Calculated properties

| formula | space group | case | theory | remark | average volume per atom [A^3/atom] | lab value |
|---|---|---|---|---|---|---|
| SrLaCuH6 | P3m1 | - | r2SCANh | - | 11 | - |
| YCo2B2 | I4/mmm | - | DFT (LDA) | - | 11 | volume 11.84 Å³/atom (diffraction) |
| greenockite (CdS) | - | - | PBE+D4 | - | 25 | volume 25.12 Å³/atom (diffraction) |
| K2C2O5 | C2 | - | DFT-r2SCAN | - | 15 | - |
| Pu3B2 | Amm2 | - | DFT-PBE | - | 16 | - |
| TaNb5N6 | P-62m | - | DFT-PBE | - | 11 | - |
| HfNbSi2 | P4/mmm | - | DFT-PBEsol | - | 18 | - |
| K2Cu2Te5 | Cmcm | - | r2SCAN+rVV10 | - | 29 | - |
| ZrSnN2 | R-3m | - | DFT-r2SCAN | - | 14 | - |
| rhombohedral LaNiO3 | - | - | MACE-MPA-0 (machine-learned potential) | - | 12 | volume 11.25 Å³/atom (diffraction) |
| hcp Zn | P63/mmc | - | PW91 | - | 14 | volume 15.21 Å³/atom (diffraction) |
| TaNF | I4/mmm | - | DFT-r2SCAN | - | 13 | - |
| Bi2HgO6 | P-31m | - | DFT-r2SCAN | - | 15 | - |
| TaCrGe | P4/nmm | - | DFT-r2SCAN | - | 15 | - |
| Rb3W | Fm-3m | - | DFT-PBEsol | - | 40 | - |
| RbO3Br | R3m | - | BLYP | doubtful: it relaxed to a cell whose proportions differ from the given one's by over 8% | 21 | - |
| TiSiC2 | P-4m2 | -2% biaxial strain in the (110) plane | DFT-PBEsol | - | 11 | - |
| CrB-type NiB | - | -1.2% biaxial strain in the (100) plane | CHGNet 0.3.0 (machine-learned potential) | - | 8 | unstrained NiB (Cmcm): volume 8.02 Å³/atom (diffraction) |
| MgZn2O3 | P3m1 | - | PBE+D3 | - | 12 | - |
| ordered Cd0.5Hg0.5S | Cm | - | Stillinger-Weber (force field) | - | 25 | - |
| Sr2NH | R-3m | -1.2% uniaxial strain along [11-20] | PBE+D4 | - | 19 | - |
| Cr2Fe3NiPt2 | Pm | - | DFT-r2SCAN | - | 13 | - |
| zinc-blende GaAs | F-43m | -1.5% uniaxial strain along [110] | PET-OMat-S (machine-learned potential) | - | 24 | unstrained GaAs (F-43m): volume 22.59 Å³/atom (diffraction) |
| body-centered cubic Mo | - | +3% uniaxial strain along [111] | revPBE | - | 16 | unstrained Mo (Im-3m): volume 15.58 Å³/atom (diffraction) |